Simulation summary

According to r2SCAN meta-GGA, AlRu7 (Fm-3m, No. 225) has a volume of 14 Å³ per atom.
At the r2SCAN+U+rVV10 level, Cl6NiSbTl (P312, No. 149) shows a volume of 29 Å³ per atom.
At the rev-vdW-DF2 level, AlGePS (P3m1, No. 156) shows a volume of 22 Å³ per atom.
At the r2SCAN meta-GGA level, Ba3InGa3 (C2/m) shows a volume of 33 Å³ per atom.
At the r2SCAN meta-GGA level, As4Mg2PbSn3 (Pm, No. 6) shows a volume of 25 Å³ per atom.
According to PET-OMAD-S (machine-learned potential), Cd5STe4 (I-4, No. 82) has a volume of 32 Å³ per atom.
According to DFT (PBEsol), AgAu5HgPd2 (P1, No. 1) has a volume of 17 Å³ per atom.
According to r2SCAN meta-GGA, BeSeTeZn (R3m, No. 160) (+4.5% [1-100] uniaxial strain) has a volume of 23 Å³ per atom.
According to rev-vdW-DF2, Ga3SSe2 (P3m1, No. 156) (biaxially strained by -0.75% in the (0001) plane) has a volume of 24 Å³ per atom.
When unstrained CaTiO3 (I4/mcm) is measured, the volume is 11.76 Å³/atom (298 K, diffraction). According to rigid-ion Morse (force field), tetragonal calcium titanium trioxide perovskite (+2.4% [100] uniaxial strain) has a volume of 11 Å³ per atom.
According to r2SCAN+rVV10, SnTiMoS5Se (Cm) has a volume of 21 Å³ per atom.
According to r2SCAN meta-GGA, V3O4 (Fdd2) has a volume of 10 Å³ per atom.
At the r2SCAN meta-GGA level, GaIn5P6 (P3m1, No. 156) (biaxially strained by +2% in the (0001) plane) shows a volume of 26 Å³ per atom.
Measurements on RhY (Pm-3m) find a volume of 19.77 Å³/atom (diffraction). According to HSEsol, B2 RhY (Pm-3m, No. 221) has a volume of 19 Å³ per atom.
According to r2SCAN meta-GGA, Al3PdZr2 (R-3m, No. 166) has a volume of 17 Å³ per atom.
At the r2SCAN+rVV10 level, Ni3Rb2Te4 (Fmmm, No. 69) shows a volume of 28 Å³ per atom.
At the r2SCAN meta-GGA level, Y4CoGe8 (Pmm2) shows a volume of 20 Å³ per atom.
According to r2SCAN meta-GGA, GdFe6Ga6 (Immm) has a volume of 14 Å³ per atom.
In the lab, NiS (P63/mmc) shows a volume of 13.71 Å³/atom (300 K, diffraction). According to r2SCANh, α-NiS (P63/mmc) has a volume of 14 Å³ per atom.
When unstrained C20H20F6O4PS12 (P-1) is measured, the volume is 12.20 Å³/atom (293 K, diffraction). According to rVV10, C20H20F6O4PS12 (P-1) (+1.5% uniaxial strain along [010]) has a volume of 12 Å³ per atom.
According to r2SCAN meta-GGA, AlMn3Sc2 (C2, No. 5) has a volume of 18 Å³ per atom.
According to HISS, Al2Ru3W (P4/mmm, No. 123) (biaxially strained by +1% in the (100) plane) has a volume of 14 Å³ per atom.
At the r2SCAN+rVV10 level, ClNa3 (P4/mmm, No. 123) shows a volume of 29 Å³ per atom.
According to SG4, Ba3O4Zn (R-3c, No. 167) has a volume of 18 Å³ per atom.
As measured, AgIO4 (I41/a) has a volume of 14.51 Å³/atom (diffraction). According to LAK, scheelite-type silver(I) periodate has a volume of 15 Å³ per atom.
According to r2SCAN+rVV10, Au(AsF6)F (P21/c) has a volume of 14 Å³ per atom.
According to HSE06 hybrid DFT, HfMoN6Zr4 (Pm, No. 6) (+2.4% [001] uniaxial strain) has a volume of 12 Å³ per atom.
At the HSE06+D3(BJ) level, S3SeZr2 (Fmm2, No. 42) (pressure: 12 GPa) shows a volume of 16 Å³ per atom.
At the r2SCAN meta-GGA level, Hf10Sn7 (P-31m) shows a volume of 22 Å³ per atom.
According to vdW-DF3-opt2, AlB2 (P6/mmm) has a volume of 9 Å³ per atom.
According to r2SCAN+rVV10, Se4Tl2Zn3 (P-4m2, No. 115) has a volume of 25 Å³ per atom.
According to r2SCAN meta-GGA, AmMoO5 (P21/c, No. 14) has a volume of 14 Å³ per atom.